* C10H10Cl2N2OS (space group No. 2): r2SCAN+rVV10 ΔH_f -0.2 eV per atom
* Cs2NaTiBr6 (space group Fm-3m): LDA (remark: doubtful: it includes the strain energy of another functional's geometry) ΔH_f -2.0 eV per atom
* CaCl2 (space group Fm-3m): LDA energy difference ΔE with respect to the Pnnm phase 2.84 meV/atom
* cubic SrTiO3(100) grown on cubic ZnSe(100), fit 2: r2SCAN+rVV10 work of separation W_sep 1.13 J/m², closest atomic contact across the interface 1.92 Å, interface dipole Δ -0.311 eV
* BF4H3O (space group No. 2), at 4.5 gigapascals: rVV10 average volume per atom 8 Å³/atom; vs lab value: BF4H3O (P-1) at ambient pressure: volume = 9.84 Å³/atom (diffraction)
* CsH5N2 (space group No. 62): r2SCAN (remark: elastically unstable) ρ_calc 2.84 g/cc
* B20 AlPt, (110) face, Pt termination above AlPt: r2SCAN tensile surface stress τ averaged over in-plane directions 1.5 N/m
* AsAu4Ge3Sr2 (space group No. 115): r2SCAN lightness (L*) 75, CIELAB a* 2, b* 4, CIELAB chroma C* 5
* Nd2RhSi3 (space group No. 191): r2SCAN highest phonon energy ħω_max 54 meV
* Sr2Pt4Zn3Sn (space group P-4m2): r2SCAN absorption cross section per unit volume of a small sphere in water from 400 to 700 nm 25 μm²/μm³, absorption cross section per unit volume of a small sphere in water from 700 to 1350 nm 4.4 μm²/μm³
* rhombohedral GeTe(11-20) on trigonal Se(10-10): r2SCAN+rVV10 with HSE06 band edges valence-band offset (GeTe minus Se) 0.614 eV, conduction-band offset (GeTe minus Se) -0.255 eV
* RaP2 (space group P21/c): r2SCAN+rVV10 ΔH_f -0.9 eV per atom